Measurements on V2O5 (orthorhombic layered (Pmmn)) find an optical gap of 2.3 eV (single crystal, 300 K, transmission EELS). r²SCAN + spin-orbit coupling predicts that V2O5 (P21/c) has a r²SCAN energy gap with spin-orbit interaction of 2.45 eV.

r²SCAN + spin-orbit coupling predicts that Rb2Pt(H2O2)(CN)4 (C2/c, no. 15) has a r²SCAN energy gap with spin-orbit interaction of 1.74 eV.

r²SCAN + spin-orbit coupling gives CeBr4 (P2/c, no. 13) a r²SCAN energy gap with spin-orbit interaction of 1.07 eV.

r²SCAN + spin-orbit coupling predicts that Sr4SeS3 (C2/m) has a r²SCAN energy gap with spin-orbit interaction of 2.71 eV.

r²SCAN + spin-orbit coupling predicts that Ra2ScPaO6 (Fm-3m, no. 225) has a r²SCAN energy gap with spin-orbit interaction of 3.45 eV.

r²SCAN + spin-orbit coupling predicts that C14H12N4O5 (P-1, no. 2) has a r²SCAN energy gap with spin-orbit interaction of 1.62 eV.

r²SCAN + spin-orbit coupling predicts that GaOF (P21/c) has a r²SCAN energy gap with spin-orbit interaction of 3.73 eV.

r²SCAN + spin-orbit coupling predicts that Sn2GeF6 (P-1, no. 2) has a r²SCAN energy gap with spin-orbit interaction of 3.72 eV.

r²SCAN + spin-orbit coupling gives Li2CaZrSe4 (P2/m, no. 10) a r²SCAN energy gap with spin-orbit interaction of 0.79 eV.

r²SCAN + spin-orbit coupling predicts that BeHCl (Cmc2_1, no. 36) has a r²SCAN energy gap with spin-orbit interaction of 6.09 eV.

r²SCAN + spin-orbit coupling gives Cd2TeO5 (C2/c, no. 15) a r²SCAN energy gap with spin-orbit interaction of 1.21 eV.

r²SCAN + spin-orbit coupling predicts that Rb2LiYBr6 elpasolite (Fm-3m) has a r²SCAN energy gap with spin-orbit interaction of 4.44 eV.